Calculated properties

We ran r2SCAN meta-GGA on AsNiSe (space group No. 29) and found that its average volume per atom is 16.6 Å³ per atom. Experiment gives AsNiSe (P213) a volume of 16.66 Å³/atom (diffraction).
We ran r2SCAN meta-GGA on Al12CaNi6 (space group No. 166) and found that its interband part of Im ε(ω) at a photon energy of 3 eV is 18 and its interband part of Im ε(ω) at a photon energy of 5 eV is 7.5.
We ran r2SCAN meta-GGA on BaPdSn3 (space group I4mm) and found that its spectral reflectance R(λ) at 450 nm is 55 %, its spectral reflectance R(λ) at 550 nm is 58 %, its spectral reflectance R(λ) at 633 nm is 55 % and its spectral reflectance R(λ) at 650 nm is 54 %.
We ran r2SCAN meta-GGA on Au3Mg2 (space group No. 43) and found that its colour parameter L* is 87, its a* value is 0.00, its CIELAB b* (+ yellow, − blue) is 0.00 and its colour coordinate C* (CIELAB) is 0.00.
We ran r²SCAN with HSE06 band edges on interstitial Ga (Ga_i) in AlF6Ga (space group No. 148) (in the growth that favours it most) (remark: further charges may be stable) and found that its defect formation energy at the valence band maximum (q = +2) is -7.18 eV and its defect formation energy at the valence band maximum (q = +1) is -2.77 eV.
We ran SCAN on HLaS (space group No. 187) and found that its m_h* (harmonic average over directions) is 0.466 m_e.
When Li3RhH4 (space group Cmcm) is calculated with r2SCAN meta-GGA, the mean atoms-in-molecules (AIM) charge on Li is 0.88 e, the mean atoms-in-molecules (AIM) charge on Rh is -0.54 e and the mean atoms-in-molecules (AIM) charge on H is -0.52 e.
We ran HSE06 hybrid DFT on CHf2InNb (space group No. 123) and found that its frequency of the lowest Γ-point optical mode (negative values denote imaginary frequencies) is 88.72 cm-1.